Calculated properties

At the r²SCAN+rVV10 level, C13H17BCl2N2 (space group Cc) shows a mean Bader basin volume (C) of 10.2 Å³, a mean Bader basin volume (H) of 6.4 Å³, a mean Bader basin volume (B) of 2.5 Å³, a mean Bader basin volume (N) of 11.1 Å³ and a mean Bader basin volume (Cl) of 31.2 Å³.
At the r2SCAN meta-GGA level, La4Ni2Rh (space group Fdd2) shows a plasma energy (a) of 2.0 eV, a plasma energy (b) of 2.4 eV and a plasma energy (c) of 2.1 eV.
At the r2SCAN meta-GGA level, BiNbO4 (space group Cmc2_1) shows a bulk modulus of 72 GPa.
At the r²SCAN and r²SCAN+rVV10 level, HgGeSe (space group Pmn21) (remark: signs depend on the cell's orientation) shows an ions' part of the Pockels coefficient (r33) of 7.16 pm/V, an ions' part of the Pockels coefficient (r13) of 2.45 pm/V, an ions' part of the Pockels coefficient (r23) of 0.61 pm/V, an ions' part of the Pockels coefficient (r42) of 0.22 pm/V and an ions' part of the Pockels coefficient (r51) of -0.30 pm/V.
At the DD-RSH-CAM level, a missing O atom in Mo2O4(P2O7) (space group Pnma) (site 4c at 0.05 0.25 0.08) (remark: further charges may be stable) shows a transition level above valence band (+2/+1) of 2.74 eV and a transition level below conduction band (+2/+1) of 3.50 eV.
According to r2SCAN meta-GGA, SrLaPd2 (space group P21/m) has an interband ε2 (3 eV) of 12 and an interband ε2 (5 eV) of 5.3.
At the GGA-PBEsol level, Co4PtAl5 (space group P4/mmm) (+0.8% biaxial strain in the (001) plane) shows a volume of 12.0 Å³ per atom.
According to r2SCAN meta-GGA, TiTa5C6 (space group C2/m) has an interband ε2 (3 eV) of 6.9 and an interband ε2 (5 eV) of 12.
At the r²SCAN+rVV10 level, InBr2Cl (space group C2) shows an elastic constant (C11) of 41.9 GPa, an elastic constant (C12) of 16.2 GPa, an elastic constant (C13) of 5.0 GPa, an elastic constant (C22) of 39.8 GPa, an elastic constant (C23) of 6.1 GPa and an elastic constant (C33) of 22.6 GPa.
According to r²SCAN+U, orthorhombic YFeO3 (space group Pnma) (at 300 K) has a lattice thermal conductivity within one 100 nm grain (a) of 3.8 W/(m K), a lattice thermal conductivity within one 100 nm grain (b) of 4.0 W/(m K) and a lattice thermal conductivity within one 100 nm grain (c) of 4.0 W/(m K).
According to r2SCAN meta-GGA, MgNi6Al8 (space group R-3) has an interband ε2 (0.5 eV) of 29, an interband ε2 (0.75 eV) of 25, an interband ε2 (1 eV) of 14, an interband ε2 (1.25 eV) of 17, an interband ε2 (1.5 eV) of 13 and an interband ε2 (2 eV) of 11.
According to r²SCAN+rVV10, monolayer PtSe2 on Ag(110) has a unrelaxed work of separation of 0.900 J/m², a spacing of 2.397 Å, a work function of the contact of 4.175 eV and a change of vacuum level on adding the sheet of 0.582 eV.
According to r2SCAN meta-GGA, RhPd5Sn2 (space group Pbam) has a volume of 15.9 Å³ per atom.
According to r²SCAN and r²SCAN+rVV10, zinc-blende CdSe (space group F-43m) (remark: signs depend on the cell's orientation) has a Pockels coefficient (r41) of -4.03 pm/V.
According to r²SCAN + spin-orbit coupling, ZrNbMn2 (space group P4/mmm) has a magnetic anisotropy constant of 0.53 MJ/m³, a magnetic anisotropy energy of 0.11 meV per magnetic atom, a magnetic anisotropy field of 2.0 T, a magnetic hardness parameter of 1.23, a bound on the energy product of 87 kJ/m³ and a spin magnetisation of 0.66 T.
According to r2SCAN meta-GGA, ZnRuO4 (space group P2/c) has a bulk modulus of 162 GPa.
At the r2SCAN meta-GGA level, Cs2BeO2 (space group C2/m) shows an energy above hull of 0.0 meV/atom, a cohesive energy of 4.12 eV/atom and a density of 4.43 g/cm³.
At the r²SCAN+rVV10 with HSE06 band edges level, a native F interstitial in PNF2 (space group Cmc2_1) shows a unpaired electrons (charge +1) of 0.00, a unpaired electrons (charge 0) of 1 and a unpaired electrons (charge -1) of 0.00.
Experimentally, Ti3S (phase not stated) has a band gap of 0 eV (metallic, no gap). At the r2SCAN meta-GGA level, Ti3S (space group Cmcm) shows a calculated band gap of 0.00 eV.
In experiments on SiO2 (P41212), the formation enthalpy is -909.5 kJ/mol (α-cristobalite, 298 K). According to r2SCAN meta-GGA, α-cristobalite SiO2 has a formation energy of -3.05 eV per atom.
According to MACE-MPA-0 (machine-learned potential), ZrCrAl6 (space group P4/mmm) has a bulk modulus of 119 GPa.
At the r²SCAN with HSE06 band edges level, an O dopant on a P site in zinc-blende AlP shows a transition level above valence band (0/-1) of 2.14 eV and a transition level below conduction band (0/-1) of 0.15 eV.
According to r2SCAN meta-GGA, the (114) facet of Cu5S4 (space group I-42m) has a surface energy of 0.54 J/m².
Experimentally, TiCo3 (Pm-3m) has a volume of 11.80 Å³/atom (diffraction). At the GGA-PBEsol level, L12 TiCo3 shows a volume of 11.2 Å³ per atom.